HgInSbSe (space group R3m, #160) by DFT-PBEsol (remark: doubtful: differences from other cells or methods may come from unequal k-meshes, smearings or other settings) => directionally averaged linear coefficient of thermal expansion (CTE) at room temperature 7.557 ppm/°C, Grüneisen parameter at room temperature 0.796
chalcopyrite CuGaS₂ by DFT-r2SCAN (remark: doubtful: the result may have an error that comes from the set-up or the analysis) => directionally averaged linear coefficient of thermal expansion (CTE) at room temperature 8.461 ppm/°C; vs measured: linear thermal expansion coefficient 8 10⁻⁶/K (chalcopyrite, 295 K, X-ray diffraction)